Simulation summary

## Mo2SSe3 (Imm2)
rev-vdW-DF2 results
V/N: 19.8 Å^3/atom

## ZrMo2 Laves phase
LDA results
V/N: 17.5 Å^3/atom
measured: volume 18.15 Å³/atom (diffraction)

## YZrSe2 (R-3m)
PBEsol results
V/N: 21.3 Å^3/atom

## In3AlSe5S (Pm)
r2SCAN+rVV10 results
V/N: 25.8 Å^3/atom

## Zn3NiS4 (Pm-3m)
r²SCAN results
V/N: 15.7 Å^3/atom

## rock-salt BP
GFN1-xTB (tight binding) results
V/N: 10.6 Å^3/atom
measured: BP (F-43m): volume 11.77 Å³/atom (diffraction)

## PTeO4F (P-1)
r2SCAN+D4 results
V/N: 13.6 Å^3/atom

## Cs6Sb2Se7 (R3)
r2SCAN+rVV10 results
V/N: 42.0 Å^3/atom

## Mg4TiGe3O12 (R3)
HSE06 results
V/N: 9.8 Å^3/atom

## CsScCl3 (P63/mmc)
r2SCAN+rVV10 results
V/N: 27.9 Å^3/atom
measured: volume 28.28 Å³/atom (diffraction)

## SrHgBi (P-6m2)
r²SCAN results
V/N: 33.6 Å^3/atom

## monoclinic ZrO2 (P21/c), +1.5% biaxial strain in the (001) plane
rigid-ion Morse (force field) results
V/N: 12.0 Å^3/atom
measured: unstrained ZrO2 (P21/c): volume 11.72 Å³/atom (diffraction)

## Hf2Ge (I4/mcm), +1.5% biaxial strain in the (001) plane
PBEsol results
V/N: 19.2 Å^3/atom

## TaAgCo2 (P4/mmm)
PBEsol results
V/N: 13.1 Å^3/atom

## MgReH9 (R3)
r²SCAN results
V/N: 9.4 Å^3/atom

## ScAuGe (F-43m)
PBEsol results
V/N: 19.8 Å^3/atom
measured: ScAuGe (P63mc): volume 18.34 Å³/atom (diffraction)

## Ti2CSe (P63/mmc)
PBE results
V/N: 13.5 Å^3/atom

## B2 ZrRu, -3% biaxial strain in the (001) plane
PET-MAD-S 1.6 (machine-learned potential) results
V/N: 16.7 Å^3/atom
measured: unstrained ZrRu (Pm-3m): volume 17.21 Å³/atom (diffraction)

## BeCr3O6 (Pmn21)
r2SCAN+U results
V/N: 9.3 Å^3/atom

## Ta2NiC (P63/mmc)
r²SCAN results
V/N: 13.3 Å^3/atom

## NaBeTiCl7 (P-1), no spin
r2SCAN+U results
V/N: 29.2 Å^3/atom

## GaBP2 (P-4m2)
PBE results
V/N: 15.9 Å^3/atom

## MoFeB3 (Cmcm)
r²SCAN results
V/N: 8.4 Å^3/atom

## La6ZnC3 (R-3)
r²SCAN results
V/N: 27.7 Å^3/atom

## Ba2AuI5 (C2/m)
HSE06 results
V/N: 50.7 Å^3/atom

## YBr3(ClO2)2 (C2/m)
r2SCAN+rVV10 results
V/N: 23.8 Å^3/atom

## hexagonal Pu2O3
r²SCAN results
V/N: 14.9 Å^3/atom
measured: volume 15.21 Å³/atom (diffraction)

## galena (PbS)
WC results
V/N: 25.8 Å^3/atom
measured: volume 25.91 Å³/atom (150 K, diffraction)

## VCrP (P-62m)
r²SCAN results
V/N: 11.8 Å^3/atom

## L12 LuPt3 (Pm-3m)
PET-MAD-S 1.6 (machine-learned potential) results
V/N: 16.7 Å^3/atom
measured: volume 16.33 Å³/atom (diffraction)

## AlPO4 (I-4)
HSE06 results
V/N: 15.8 Å^3/atom
measured: AlPO4 (P3221): volume 12.88 Å³/atom (298 K, diffraction)

## CsBS2 (Immm)
r2SCAN+rVV10 results
V/N: 29.6 Å^3/atom